Calculated properties

Q: What does DFT-r2SCAN give for CeTiGe (I4/mmm)?
A: The interband ε2 (0.5 eV) is 35, the interband ε2 (0.75 eV) is 26, the interband ε2 (1 eV) is 24, the interband ε2 (1.25 eV) is 21, the interband ε2 (1.5 eV) is 20 and the interband ε2 (2 eV) is 18.

Task: estimate the DFT-PBEsol result for Ba₃Mg₃SbAs₂H₃ (R3).
Answer: hole mass (harmonic mean over directions) 0.447 m_e, shear modulus (Hill average) 27.12 GPa, Young's modulus (Hill average) 65.97 GPa, highest zone-centre vibration of the computed cell 917.6 cm⁻¹, energy of mixing from BaMgAsH and BaMgSbH in the P3m1 structure 3.819 meV/atom and Poisson's ratio (Hill average) 0.216

Q: What does rev-vdW-DF2 give for hexagonal TbInO₃ (P6₃cm)?
A: The volume is 14 Å³ per atom.
Measurements on it find a volume of 14.14 Å³/atom (273 K, diffraction).

Q: What does DFT-r2SCAN give for CaGaB3O7 (Cmme)?
A: The rms displacement along one axis at 0 K (Ca) is 0.052 Å, the rms displacement along one axis at 0 K (Ga) is 0.035 Å, the rms displacement along one axis at 0 K (B) is 0.049 Å and the rms displacement along one axis at 0 K (O) is 0.049 Å.

Task: estimate the DFT-r2SCAN result for MoSi2-type TaNi₂.
Answer: resistivity times mean free path along worst axis 16.3 ×10⁻¹⁶ Ω m²

Task: estimate the DFT-HSE06 result for Ti₅Fe (Cmmm).
Answer: density of states within about 0.2 eV of the Fermi level 0.655 states/eV per atom

Task: estimate the DFT-r2SCAN result for VRu₂Pt (P4/mmm).
Answer: interband ε2 (3 eV) 26 and interband ε2 (5 eV) 6.4

Q: What does DFT-r2SCAN give for YRhPdSi₂ (I4̄m2)?
A: The width of hyperbolic range is 0.00 eV and the mean interband ε2 from 800 to 2500 nm is 37.

Q: What does DFT-HSE06 give for La on Hf's site next to Mg on Hf's site in HfZrO4 (Pc) (an ordered alloy)?
A: The net spin moment (charge 0) is 1 μB, the net spin moment (charge -1) is 0 μB and the net spin moment (charge -3) is 0 μB.

Task: estimate the r²SCAN+rVV10 result for the (201̄) surface of InTeI (P2₁/c) (terminated by I over Te and In).
Answer: filled surface states above valence top 0.30 eV and tensile surface stress averaged over directions 0.0 N/m

Q: What does BEEF-vdW give for MgSiO₃ (Ibam)?
A: The calculated band gap is 4.6 eV.
As measured, MgSiO3 (enstatite, Pbca) has a band gap of 8.8 eV (300 K, normal-incidence specular reflectance).

Task: estimate the HSE06 + SOC result for hole transport in Mg₃HgSe₄ (Pmn2₁).
Answer: highest power factor over relaxation time (300 K) 7.6 ×10¹⁰ W/(m K² s), highest power factor over relaxation time (600 K) 18 ×10¹⁰ W/(m K² s) and highest power factor over relaxation time (900 K) 28 ×10¹⁰ W/(m K² s)

Task: estimate the PBE0 result for γ-Ag₂WO₄ (geometry: r2SCAN).
Answer: calculated band gap 4.0 eV
Experiment gives it a band gap of 3.21 eV (powder, diffuse reflectance).

Q: What does r²SCAN+rVV10 give for C25H30Cl2FeN6O8 (P1)?
A: The electron mass (at 11° from b) is 1.8 m_e and the electron mass (at 7° from a) is 11 m_e.

Task: estimate the DFT-r2SCAN result for a substitutional Br impurity at the O site in amorphous Hf₃₃.₃₃O₆₆.₆₇ (mean value for the sites sampled) (remark: the same calculation in HSE06 failed its lab check; a learned potential made the glass).
Answer: transition level above valence band (+1/0) 3.74 eV, transition level above valence band (0/-1) 3.77 eV and transition level above valence band (+1/-1) 3.76 eV

Q: What does DFT-r2SCAN give for CuAuSi (Fmmm)?
A: The mean Bader charge (Cu) is 0.01 e, the mean Bader charge (Au) is -0.51 e and the mean Bader charge (Si) is 0.50 e.

Q: What does DFT-r2SCAN give for Y₂Pd₃PtIn₂ (P3m1)?
A: The electrons per atom (filled shells, Y 4d) is 1.9, the band centre from the Fermi level (filled shells, Y 4d) is -2.57 eV, the electrons per atom (filled shells, Pd 4d) is 9.3, the band centre from the Fermi level (filled shells, Pd 4d) is -3.16 eV, the electrons per atom (filled shells, Pt 5d) is 9.0 and the band centre from the Fermi level (filled shells, Pt 5d) is -3.30 eV.

Q: What does r²SCAN shifted to the HSE06 gap + SOC give for Rb2KPb2F7 (C2/m)?
A: The refractive index at long wavelengths is 1.60, the electronic permittivity is 2.57, the refractive index at 589 nm is 1.63, the birefringence at long wavelengths is 0.014, the birefringence at 589 nm is 0.016 and the Abbe number is 29.

Q: What does r²SCAN+U give for BaCo(CO₃)₂ (P1̄) (remark: has imaginary modes)?
A: The most imaginary phonon frequency is -46 cm-1, the highest phonon frequency is 1550 cm-1 and the highest longitudinal phonon frequency at gamma is 1550 cm-1.

Q: What does DFT-r2SCAN give for LuCu6O8Br (Fm-3m)?
A: The calculated band gap is 0.0 eV.

Q: What does r²SCAN+U give for ZnCo₂SbO₆ (P1) (temp. 600 K)?
A: The frequency below which heat is carried in 100 nm grains (50%) is 77 cm-1 and the frequency below which heat is carried in 100 nm grains (90%) is 209 cm-1.

Task: estimate the DFT-HSE06 result for the (11-20) surface of YCuSi (P-6m2) (12.2 Å film).
Answer: density of states within about 0.2 eV of the Fermi level 0.405 states/eV per atom

Task: estimate the r²SCAN+U result for La2FeSnO6 (R-3).
Answer: largest spin moment within a sphere 3.48 μB

Q: What does r²SCAN+rVV10's gap plus its shift to 300 K, by r²SCAN's harmonic phonons, and in part a learned potential's expansion of a structure that it relaxed and DFT didn't give for B1 BaS (structure relaxed with r2SCAN+rVV10)?
A: The calculated band gap is 2.3 eV.
Measurements on it find a band gap of 4.0 eV.

Q: What does DFT-PBEsol give for the (101) surface of TlAlPo2 (I4/mcm) (8.1 Å film)?
A: The calculated band gap is 1.0 eV.

Q: What does a learned potential give for amorphous Si94Ti6 oxide?
A: The density is 2.211 g/cm³, the number density is 65.199 atoms/nm³ and the mean coordination of the cations is 4.006.

Q: What does DFT-r2SCAN give for La₅Pd₅Cu₂ (C2/m)?
A: The states at the Fermi level per eV per atom of its element (La 5d) is 0.87, the states at the Fermi level per eV per atom of its element (La 4f) is 0.085, the states at the Fermi level per eV per atom of its element (Pd 4d) is 0.12 and the states at the Fermi level per eV per atom of its element (Cu 3d) is 0.069.

Task: estimate the LAK result for La2PtAs2 (P63/mmc) (remark: doubtful: it includes the strain energy of another functional's geometry).
Answer: formation energy -1.6 eV per atom

Q: What does DFT-r2SCAN give for CuAlSeS (I2₁2₁2₁)?
A: The vibrational free energy (50 K) is 40 meV/atom, the vibrational free energy (100 K) is 37 meV/atom, the vibrational free energy (200 K) is 20 meV/atom, the vibrational free energy (298 K) is -6 meV/atom, the vibrational free energy (600 K) is -128 meV/atom and the vibrational free energy (1000 K) is -348 meV/atom.

Q: What does r²SCAN+rVV10 give for Ge₇Se₃ (Amm2)?
A: The formation energy is -0.1 eV per atom.

Q: What does HSE06 + SOC give for Ni3Ti-type HfPt₃?
A: The undoped carriers of each sign (300 K) is 3.4e+20 per cm³, the undoped carriers of each sign (600 K) is 3.5e+20 per cm³ and the undoped carriers of each sign (900 K) is 3.9e+20 per cm³.

Task: estimate the DFT-r2SCAN result for Ti₃Cr₂Si₃ (P6₃/mcm).
Answer: bulk modulus 147 GPa